{"formula": "Ni11Ir", "sg": "P-3m1", "xc": "r²SCAN", "crystal density [g/cc]": 10.50, "energy above the lowest-energy combination of other phases [meV/atom]": 47, "E_coh [eV/atom]": 4.82, "density of states at the Fermi level [per eV per atom]": 1.21}
{"formula": "PbCl₄ (tetrachloroplumbane)", "sg": "#15", "xc": "r2SCAN+rVV10 shifted to the HSE06 gap", "n(0)": 1.97, "electronic dielectric constant": 3.86, "refractive index n (λ = 589 nm)": 2.08, "Δn(λ → ∞)": 0.013, "birefringence at a wavelength of 589 nm": 0.015, "Abbe number": 8.6}
{"formula": "Ti₄VN₅", "sg": "#12", "xc": "r²SCAN", "V-site Vzz [×10²¹ V/m²]": 0.34, "asymmetry parameter η of the V EFG tensor": 0.74, "magnitude of CQ(V) [MHz]": 0.423, "frequency of the uppermost V NQR line [MHz]": 0.085}
{"formula": "LaIr₄In₂Ge₄", "sg": "#121", "xc": "r²SCAN", "⟨V_Bader⟩(La) [Å^3]": 21.6, "⟨V_Bader⟩(Ir) [Å^3]": 21.6, "⟨V_Bader⟩(In) [Å^3]": 18.7, "⟨V_Bader⟩(Ge) [Å^3]": 16.4}
{"formula": "Na2P3H", "sg": "P-1", "xc": "HSE", "theoretical lowest direct bandgap [eV]": 1.91}
{"formula": "4H-plumbous iodide", "xc": "r2SCAN+D3(BJ)", "lattice parameter a [angstrom]": 4.581, "c lattice constant [angstrom]": 14.20, "crystal density [g/cc]": 5.932, "average nearest-neighbour interatomic distance [angstrom]": 3.242, "mean interlayer distance [angstrom]": 7.100, "experimental value": "a = 4.56, c = 13.96 Å (4H); PbI2 (2H, P-3m1): density = 6.16 g/cm³"}
{"formula": "SrCa5Mg4", "sg": "P4/mmm", "xc": "r²SCAN", "intensity reflection coefficient at 450 nm [%]": 56, "intensity reflection coefficient at 550 nm [%]": 60, "intensity reflection coefficient at 633 nm [%]": 62, "intensity reflection coefficient at 650 nm [%]": 63}
{"formula": "Sc₂WRu₃", "sg": "#65", "xc": "r²SCAN", "E_f [eV/atom]": -0.5}
{"formula": "α-Mg2V2O7", "sg": "P21/c", "xc": "r²SCAN", "V 3d orbital occupancy per atom": 2.9, "occupied V 3d band center relative to the valence band maximum [eV]": -3.12, "O 2p orbital occupancy per atom": 4.9, "occupied O 2p band center relative to the valence band maximum [eV]": -2.14}
{"formula": "ScNiPt₄Ga₂", "sg": "#123", "xc": "r²SCAN", "bare Drude plasma energy [eV]": 3.82, "minimum unscreened plasma energy over polarizations [eV]": 3.50, "position of the lowest plasmon resonance [eV]": 13.87, "plasmonic quality factor −ε1/ε2 at 633 nm": 0.03, "absorptance averaged over the solar spectrum in the opaque limit [%]": 42, "daylight transmittance of a 10 nm film [%]": 22}
{"formula": "Pd₂AuF₁₁", "sg": "#72", "xc": "r2SCAN+rVV10", "energy above the convex hull [meV/atom]": 84, "E_coh [eV/atom]": 2.84, "crystal density [g/cc]": 4.74, "formation enthalpy with spin-orbit coupling [eV/atom]": -1.249}
{"formula": "Sc₆Rh₂In", "sg": "#71", "xc": "r²SCAN", "G [GPa]": 31, "modulus of elasticity in tension [GPa]": 84}
{"formula": "K₃HCl₂", "sg": "#164", "xc": "r2SCAN+rVV10", "mean atomic volume [Å³/atom]": 28}
{"formula": "Ni₃In", "sg": "#194", "case": "biaxially strained by +4.5% in the (0001) plane", "xc": "LDA", "net magnetization [μB/atom]": 0.1}
{"formula": "HfWO₄ (110) surface", "sg": "#109", "case": "9.6 Å thick", "xc": "r2SCAN+D3(BJ)-ATM", "specific surface energy [J m⁻²]": 1.5}
{"formula": "BiCuOTe", "sg": "P4/nmm", "xc": "r²SCAN", "E_f [eV/atom]": -0.6}
{"formula": "Li₂ZrO₃ (lithium zirconium oxide)", "sg": "#65", "xc": "optB86b-vdW", "theoretical lowest direct bandgap [eV]": 4.138, "experimental value": "Li2ZrO3 (C2/c): smallest direct gap = 5.5 eV (powder, UV-vis diffuse reflectance)"}
{"formula": "ThRu2Si2", "sg": "I4/mmm", "xc": "r²SCAN", "G [GPa]": 97, "modulus of elasticity in tension [GPa]": 245}
{"formula": "ScIn₃F₆", "sg": "#87", "xc": "r²SCAN", "F 2p orbital occupancy per atom": 5.6, "occupied F 2p band center relative to the valence band maximum [eV]": -4.40}
{"formula": "(HCl)2(SeCl4)", "sg": "C2/c", "xc": "r2SCAN+rVV10 shifted to the HSE06 gap", "direct absorption edge (α = 1 μm⁻¹) [eV]": 3.85, "theoretical absorption onset relative to the band gap [eV]": 0.06, "direct absorption edge (α = 10 μm⁻¹) [eV]": 3.85, "coefficient of direct absorption for 589 nm light [per μm]": 0.00, "limiting efficiency of a 0.5-micrometre-thick solar cell based on the direct absorption spectrum [%]": 0.2}
{"formula": "ScRu₃Ge", "sg": "#129", "xc": "r²SCAN", "theoretical VBM–CBM gap [eV]": 0.0}
{"formula": "Sr₂YOsO₆", "sg": "#14", "case": "600 K", "xc": "r²SCAN", "50% quantile of the κL-weighted phonon frequency distribution for a 100 nm grain size [cm^-1]": 62, "90% quantile of the κL-weighted phonon frequency distribution for a 100 nm grain size [cm^-1]": 215}
{"formula": "Ti₂VO₆", "sg": "#58", "xc": "r2SCAN+U shifted to the HSE06 gap", "direct absorption edge (α = 1 μm⁻¹) [eV]": 3.05, "theoretical absorption onset relative to the band gap [eV]": 0.27, "direct absorption edge (α = 10 μm⁻¹) [eV]": 3.87, "coefficient of direct absorption for 589 nm light [per μm]": 0.00, "limiting efficiency of a 0.5-micrometre-thick solar cell based on the direct absorption spectrum [%]": 2.7}
{"formula": "aktashite (Cu₆Hg₃As₄S₁₂)", "xc": "HSE", "theoretical VBM–CBM gap [eV]": 1.2}